{"formula": "yttrium copper telluride (YCuTe2)", "sg": "P6_3mc", "xc": "r²SCAN+rVV10", "ρ_calc [g/cm3]": 6.09, "ΔE vs. competing phases [meV atom⁻¹]": 35, "cohesive energy of the solid [eV per atom]": 4.41}
{"formula": "indium monosulfide", "case": "free-standing 2D crystal, two layers, turned 180°, S over a hollow", "xc": "SevenNet-0+D3(BJ) (machine-learned potential)", "binding energy per unit area between the two layers [J/m^2]": 0.296}
{"formula": "CaBC5", "sg": "Amm2", "xc": "r2SCAN", "transparency bandwidth above the lowest plasmon energy [eV]": 0.00, "bandwidth of hyperbolic dispersion [eV]": 0.54, "chroma": 45, "lightness L*": 65, "a*": 17, "color coordinate b*": 42}
{"formula": "RuCu2Al", "sg": "Fm-3m", "xc": "PET-OMAD-S (machine-learned potential)", "lowest optical-branch frequency at the BZ center (negative for an imaginary mode) [cm-1]": 181.9}
{"formula": "Rb2SCl6", "sg": "Fm-3m", "case": "gap: G0W0", "xc": "the Bethe-Salpeter equation (on r²SCAN's bands, from G0W0's gap)", "calculated optical gap (first bright exciton, based on the G₀W₀ band gap) [eV]": 3.28}
{"formula": "tungsten molybdenum germanide (WMoGe)", "sg": "I-4m2", "xc": "PBEsol", "lowest optical-branch frequency at the BZ center (negative for an imaginary mode) [cm-1]": -111.5}
{"formula": "lithium niobium zinc oxide (Li4NbZn3O8)", "sg": "R-3m", "xc": "r2SCAN", "remark": "doubtful", "near-Fermi-level density of states (DOS, window half-width ≈ 0.4 eV) [states/eV per atom]": 0.293}
{"formula": "gallium aluminum phosphide (GaAlP2)", "sg": "P-4m2", "xc": "LDA", "remark": "doubtful", "conduction-band effective mass [m_0]": 0.40}
{"formula": "ScCrF6", "sg": "R-3", "xc": "r2SCAN", "cell volume per atom [Å³/atom]": 13}
{"formula": "platinum sodium antimonide (Pt4Na7Sb)", "sg": "R3", "xc": "WC", "calculated energy band gap [eV]": 0.0}
{"formula": "potassium cobalt oxide (KCoO2)", "sg": "Pca2_1", "lab value": "KCoO2 (P4/nmm): volume = 14.36 Å³/atom (diffraction)", "xc": "r²SCAN+U", "cell volume per atom [Å³/atom]": 16}
{"formula": "galena (lead sulfide)", "sg": "Fm-3m", "lab value": "highest zone-centre phonon = 65 cm⁻¹ (at 300 K)", "xc": "PBEsol", "remark": "without LO-TO splitting", "highest phonon wavenumber at q = 0 (without LO–TO splitting) [cm-1]": 74}
{"formula": "δ-AuSn", "sg": "P6_3/mmc", "lab value": "band gap = 0 eV (B8_1, a metal, no gap)", "xc": "PBE", "calculated energy band gap [eV]": 0.0}
{"formula": "cubic perovskite rubidium lead fluoride", "sg": "Pm-3m", "xc": "HSE06", "calculated minimum direct energy gap [eV]": 3.96}
{"formula": "Y-Fe-Co compound Y3Fe2Co7", "sg": "R-3m", "xc": "r2SCAN", "magnetic moment per atom [μ_B/atom]": 1.2}
{"formula": "C3H3O3N3", "sg": "R32", "xc": "the Bethe-Salpeter equation (on r²SCAN's bands)", "BSE binding energy of the lowest singlet exciton [eV]": 3.017, "energy of the first bright exciton relative to the lowest singlet exciton [meV]": 1448, "singlet–triplet energy gap ΔEST [meV]": 351.9}